{"compound": "TiWP", "space_group": "P-62m", "method": "DFT (PBE)", "E_form [eV/atom]": -0.8}
{"compound": "zinc-blende SiGe", "space_group": "F-43m", "method": "DFT (PBE)", "direction-averaged hole mass mh (harmonic mean) [mₑ]": 0.131}
{"compound": "B2 CuZn", "method": "DFT (PBEsol)", "V/N [Å3/atom]": 12, "experiment": "volume = 12.77 Å³/atom (diffraction)"}
{"compound": "CsLi2Cl3", "space_group": "Pbcn", "method": "HSE06, on the structure from r2SCAN+rVV10", "high-frequency dielectric constant (HSE06)": 2.49}
{"compound": "SrAl2SiO6", "space_group": "Cmcm", "system": "temperature: 300", "method": "r2SCAN meta-GGA", "max. principal κL (300 K, BTE, r2SCAN) [W m-1 K-1]": 25.66, "κ_lat along the lowest-conductivity axis (T = 300 K, r²SCAN) [W m-1 K-1]": 8.55, "κL,max/κL,min (r2SCAN, 300 K)": 3.0, "isotope-pure κph at T = 300 K, averaged over directions (BTE, r2SCAN) [W m-1 K-1]": 19.49, "mode-averaged phonon linewidth normalized by frequency at 300 K with the r2SCAN meta-GGA [%]": 0.9, "ratio of coherence conductivity κc to total lattice thermal conductivity κL at 300 K (BTE with the r2SCAN functional) [%]": 4}
{"compound": "TiMnOsSi", "space_group": "F-43m", "method": "DFT (PBE)", "V/N [Å3/atom]": 13}
{"compound": "PbHgS2", "space_group": "R3m", "system": "at 6 GPa", "method": "PET-MAD-S 1.6+D3(BJ) (machine-learned potential)", "V/N [Å3/atom]": 22}
{"compound": "Cs3Sn3SiCl13", "space_group": "Pm", "method": "HSEsol", "theoretical minimum direct energy gap [eV]": 3.12, "theoretical energy gap including spin-orbit interaction [eV]": 3.03, "crystal density [g/cm³]": 2.83, "energy relative to competing phases [meV atom⁻¹]": 19}
{"compound": "CoNi2Si6 (10-10) surface", "space_group": "P-3m1", "system": "13.2 Å film", "method": "r2SCAN meta-GGA", "workfunction [eV]": 4.9}
{"compound": "H4POBr", "space_group": "P1", "method": "HSE06 hybrid DFT", "theoretical minimum direct energy gap [eV]": 4.67}
{"compound": "TiTaCu2", "space_group": "P-6m2", "method": "EAM (force field)", "remark": "without LO-TO splitting", "highest phonon wavenumber at q = 0 (without LO–TO splitting) [1/cm]": 264}
{"compound": "tetragonal TlInSe2", "method": "DD-r2SCANH with spin-orbit coupling", "offset of the lowest direct gap above the band gap computed with DD-r²SCANH [eV]": 0.00}
{"compound": "InAlPAs", "space_group": "Pmm2", "system": "on the lattice of InGaPAs", "method": "DFT (PBEsol)", "lowest optical phonon frequency at Γ (imaginary shown as negative) [1/cm]": 75.15}
{"compound": "ZnCo2S4", "space_group": "I41/amd", "system": "Sb substituting for Zn, 1 in 4", "method": "DFT (PBEsol)", "theoretical E_gap (HOMO-LUMO) [eV]": 0.000}
{"compound": "Ba2Be2O(BO3)2", "space_group": "P312", "method": "r2SCAN meta-GGA", "G-modulus [GPa]": 25.4, "Young's modulus E [GPa]": 71}
{"compound": "antifluorite Li2Te", "method": "HSE06 hybrid DFT", "theoretical minimum direct energy gap [eV]": 4.05}
{"compound": "ordered Ba0.5Sr0.5TiO3", "space_group": "R3m", "method": "r2SCAN meta-GGA", "crystal density [g/cm³]": 5.54, "energy relative to competing phases [meV atom⁻¹]": 8, "cohesive energy [eV/atom]": 6.45}
{"compound": "rutile SnO2", "system": "-4.5% biaxial strain in the (001) plane, other dimensions held", "method": "HSE06@PBE", "theoretical smallest direct gap [eV]": 3.790, "experiment": "unstrained SnO2 (P42/mnm): band gap = 3.6 eV (bulk)"}
{"compound": "BeAl2O4", "space_group": "P-4", "method": "DFT (PBE)", "crystal density [g/cm³]": 3.54, "energy relative to competing phases [meV atom⁻¹]": 141, "cohesive energy [eV/atom]": 6.09, "experiment": "BeAl2O4 (chrysoberyl, Pnma): density = 3.7 g/cm³ (mineral specific gravity)"}
{"compound": "K2PdAs2", "space_group": "Cmcm", "method": "HSEsol", "magnetic moment [μ_B/atom]": 0.0}
{"compound": "BaCaAg2Bi2", "space_group": "P-3m1", "method": "HSE06+D3", "theoretical E_gap [eV]": 0.1}
{"compound": "ZnGeN2", "space_group": "R-3m", "system": "-1.2% biaxial strain in the (0001) plane", "method": "PET-MAD-S 1.6+D3(BJ) (machine-learned potential)", "lowest optical phonon frequency at Γ (imaginary shown as negative) [1/cm]": 113.8, "average lattice thermal conductivity at 300 K [W m-1 K-1]": 9.092, "κph(300 K) perpendicular to the c axis [W m-1 K-1]": 10.29, "κL along the c axis at 300 K [W m-1 K-1]": 6.698, "κl,avg (300 K, no isotope scattering) [W m-1 K-1]": 9.308}
{"compound": "CsSn2I4Cl", "space_group": "I4/mcm", "method": "HSE06 hybrid DFT", "theoretical E_gap [eV]": 2.9}
{"compound": "Sr2ZnN2", "space_group": "I4/mmm", "system": "+1.5% biaxial strain in the (001) plane", "method": "HSE06@PBE", "theoretical smallest direct gap [eV]": 1.768}